DFT results

## LaRh₃B₂ (No. 191), compare: mixture
LDA results
theoretical Eg (LDA): 0.00 eV
experiment: band gap = 0 eV (CaCu5 type, a metal, no gap)

## Cr2BeB3 (P63/mmc)
r2SCAN results
density ρ: 5.46 g/cm³
energy above the lowest-energy combination of other phases: 227 meV/atom
atomisation energy per atom: 4.99 eV/atom
total DOS at the Fermi energy: 0.43 per eV per atom

## CuCl₂ (No. 122)
r2SCAN+rVV10 results
maximum atomic magnetic moment μ_max: 0.53 Bohr magnetons
μ0M: 0.00 T
energy gain of the FM state over the most stable alternative spin configuration: -13 meV per magnetic atom
experiment: CuCl2 (monoclinic layered, C2/m): ordered moment = 0.5 μB (for Cu, 2 K, neutron powder diffraction)

## ZnTiN₂ (No. 156)
HSE06+D3 results
theoretical smallest direct band-gap energy Eg,dir: 2.57 eV
density ρ: 5.73 g/cm³
energy above the lowest-energy combination of other phases: 19 meV/atom

## BaNiIn₂ (No. 63)
r2SCAN results
fraction of incident solar radiation absorbed by a flat surface: 41 %
plasmonic FOM (−Re ε/Im ε) at 633 nm: 0.48
spectral reflectance at 633 nm: 57 %
luminous transmittance in daylight (10 nm film): 37 %
variation of reflectance R with polarisation at 633 nm: 18 points
imaginary part of the interband dielectric function averaged over 800–2500 nm: 38.1

## YLuCo₆B₄ (No. 191)
PET-OMAD-S (machine-learned potential) results
θD from the mean sound velocity: 543.9 K

## TiWAl2 (P4/mmm)
PBE results
electronic density of states near the Fermi level (within about 0.2 eV): 0.691 states/eV per atom
Fermi-surface average of vF: 3.322 10⁵ m/s

## TlBiBrCl₅ (No. 12)
vdW-DF3-opt2 results
theoretical electronic band gap: 0.7 eV

## La3TaBi2Sb3 (P63/mcm)
r2SCAN+rVV10 results
formation enthalpy: -1.0 eV/atom

## GeS (No. 160)
PBEsol results
average volume per atom: 19 Å3/atom
experiment: GeS (Pnma): volume = 20.48 Å³/atom (diffraction)

## Y₂Ni₁₇ (No. 12)
PBE results
shear modulus G: 69 GPa
modulus of elasticity: 182 GPa

## B2 MgLa (Pm-3m), +1% uniaxial strain along [001]
r2SCAN results
phonon-limited in-plane resistivity ρab at 300 K: 62.01 μΩ·cm
phonon contribution to the c-axis resistivity at 300 K: 59.40 μΩ·cm
EPC constant λ: 0.631
300 K electron mean free path: 2.886 nm

## A15 Mo₃Si (No. 223)
PET-OMAD-S (machine-learned potential) results
lowest ω_opt(Γ) (< 0 if imaginary): 148.6 1/cm

## pyrite-type PtBi₂ (No. 205)
r2SCAN+rVV10, from the optical spectrum results
conduction-electron plasma energy: 3.34 eV

## CuMnSI (No. 24)
HSE06 results
theoretical smallest direct band-gap energy Eg,dir: 2.71 eV
density ρ: 4.52 g/cm³

## CuPdO2 (Pmmm), (101) surface
r2SCAN results
surface formation energy: 0.9 J/m^2

## Cu₂MnGeTe₄ (No. 82)
HSE06 results
theoretical smallest direct band-gap energy Eg,dir: 0.86 eV

## RbTlBi₂S₄ (No. 10)
G0W0@r2SCAN (with r2SCAN's spin-orbit coupling added) results
theoretical G0W0+SOC direct band gap: 1.00 eV
theoretical Eg,dir − Eg (G0W0+SOC): 0.00 eV

## LiCl·H₂O (No. 63)
HSE06 results
theoretical smallest direct band-gap energy Eg,dir: 7.04 eV

## Al3(BO3)2F3 (R32)
r2SCAN results
net magnetic moment μ: 0.0 μ_B/atom

## SiO₂ (No. 141)
revPBE+D3(BJ) results
relative energy (rutile phase = 0): 82.41 meV/atom

## K₃SbS₃ (No. 160)
r2SCAN results
net magnetic moment μ: 0.0 μ_B/atom

## AgBiTe2 (R-3m)
r2SCAN+rVV10 results
density ρ: 8.18 g/cm³
energy above the lowest-energy combination of other phases: 13 meV/atom
atomisation energy per atom: 2.87 eV/atom
experiment: AgBiTe2 (phase not stated): density = 8.14 g/cm³ (X-ray density)

## LiTlCdO₃ (No. 44)
r2SCAN results
density ρ: 8.32 g/cm³
atomisation energy per atom: 3.45 eV/atom